First-principles data

crystal  symmetry  case  method  result  observed
orthorhombic As2 Ca2 Cd1  Cmc21, no. 36  -  r²SCAN+rVV10  hydrostatic piezoelectric coefficient dh 11.1 pC/N; minimum principal converse piezoelectric coefficient d with the field along the polar axis -16.6 pC/N; largest shear component of the piezoelectric tensor dij 36.1 pC/N; highest piezoelectric coupling k² for thickness-shear vibration 13.5 %  -
cubic Al1 Co3 Fe4  Im-3m, no. 229  -  DFT (r2SCAN)  density ρ 7.52 g/cm3; E_coh 4.70 eV/atom; DOS at the Fermi level 0.817 per eV per atom  -
Li3CuO2  Ibam  -  DFT-PBEsol  average linear CTE at room temperature from full quasi-harmonic PBEsol calculations 21.8 ×10⁻⁶ K⁻¹; degree of compensation of positive thermal expansion by NTE modes at room temperature, calculated with PBEsol 0.0 %  -
cubic Ag1 Li2 Si1  F-43m, no. 216  -  anisotropic Eliashberg theory in PBEsol  Tc obtained by solving the anisotropic Eliashberg equations 0.0 K  -
as-grown diamond (C) with 10^18.45 cm⁻³ Be doping (growth temperature 1700 °C)  -  -  VASP (PBEsol)  dopant supersaturation 2.92 eV  -
Co  Fm-3m  (111) surface, 14.2 Å film  DFT-PBE  E_vac − EF 4.99 eV  Co (fcc, Fm-3m): work function = 5 eV
Rb2PtAs2  Cmcm  -  r²SCAN+rVV10  ΔHf -0.60 eV/atom  -
orthorhombic Pb1 Ru1 Se4  Cmmm, no. 65  -  DFT-PBEsol  calculated bandgap 0.00 eV  -
B1 TiC  -  -  r²SCAN+rVV10  ΔHf -1.01 eV/atom  formation enthalpy = -184.1 kJ/mol (298.15 K, oxygen bomb calorimetry)
cubic Ir5 Sc4 Ti4 V3  P-43m, no. 215  -  DFT-PBE  ΔHf -0.57 eV/atom  -
trigonal Ge1 Si3 Sn2  P3m1, no. 156  -  DFT-PBE  ΔHf 0.12 eV/atom  -
orthorhombic As2 Cu1 Li1 Mn2  Ibam, no. 72  -  DFT (r2SCAN)  ΔHf -0.45 eV/atom  -
tetragonal Pd2 Si2 Y1  P4/nmm, no. 129  -  DFT (r2SCAN)  ΔHf -0.92 eV/atom  -
Cd2Br3I  P-6m2  -  DFT (LDA)  calculated bandgap 0.00 eV  -
CsCl-type RhAl  -  -  DFT-PBEsol  electron-phonon interaction constant lambda 0.117; mean free path of electrons at room temperature 55.93 nm  -
cubic Nb1 W1  Pm-3m, no. 221  -  optB88-vdW  average DOS within approximately ±0.2 eV of the Fermi level 0.560 states/eV per atom; directionally averaged bare plasma frequency 8.438 eV; direction-averaged resistivity scaling figure of merit (ρ0λ) 6.523 10⁻¹⁶ Ω m²  -
rhombohedral Ca1 Mg1 O6 Si2  R-3, no. 148  -  PET-OMAD-S (machine-learned potential)  atomic volume 11.1 Å³ per atom  Ca1 Mg1 O6 Si2 (C2/c): volume = 10.98 Å³/atom (diffraction)
Ni2TiO4  I4/mmm  -  r²SCAN+U  atomic volume 10.0 Å³ per atom  -
cubic P1 Zr1  Fm-3m, no. 225  -  DFT (r2SCAN)  calculated bandgap 0.00 eV  -
trigonal Se1 Y2  P-3m1, no. 164  -  DFT (r2SCAN)  atomic volume 28.0 Å³ per atom  -
hexagonal Mo1 S2  P63/mmc, no. 194  -  HSE06+D3  calculated minimum vertical gap between the valence and conduction bands 2.27 eV; density ρ 5.33 g/cm3; E_compound − E_competing phases -263 meV/atom  density = 5.06 g/cm³ (hexagonal, molybdenite, 288 K)
cubic O1 Se3 Zn4  P-43m, no. 215  -  PET-OMAD-S (machine-learned potential)  Hill shear modulus 31.13 GPa; VRH-averaged elastic modulus E 82.40 GPa; highest Γ-point phonon frequency of the simulation cell 364.5 cm^-1; ΔE_mix vs. F-43m ZnSe and F-43m ZnO 97.87 meV/atom; Voigt-Reuss-Hill Poisson ratio ν_VRH 0.323; longitudinal acoustic velocity (polycrystalline average) 4.637 km/s  -
cubic Ga1 Rh1 V6  Pm-3, no. 200  -  DFT (r2SCAN)  majority-minus-minority spin polarisation of the current 0.0 %  -
SnGeS2Se2  C2/m  sheet, 2 layers  PBEsol+D3(BJ)  cleavage energy Ecl 0.55 J/m2  -